Crystal & Space group & Method & ΔE_f [eV/atom] & lab value \\
\hline
CoTeCl & C2/m & rVV10 & -0.46 & - \\
PtCoGeSi & P4mm & rSCAN & -0.20 & - \\
TaMoRu3Pt3 & P-6m2 & PET-OMAD-S (machine-learned potential) & -0.36 & - \\
LiYCl4 & I4_1/a & r2SCAN & -2.43 & - \\
Sc2WB6 & P6/mmm & r2SCAN+rVV10 & -0.82 & - \\
NiGaIO6 & P-31c & r2SCAN & -0.96 & - \\
Nb2Ni5Pd & P2_1/m & r2SCAN & -0.27 & - \\
Sr2Mg4AlSn3 & P-4m2 & r2SCAN & -0.42 & - \\
Cs2CuAuC4 & P4/mmm & BEEF-vdW & 0.07 & - \\
Ca2Rh2Zn3Ga & Cm & r2SCAN & -0.52 & - \\
SnCoGe & F-43m & PBEsol & -0.13 & - \\
rhombohedral indium monoselenide & - & LDA & -0.48 & formation enthalpy = -118 kJ/mol (powder, 298 K, standard enthalpy from Barin's thermochemical tables) \\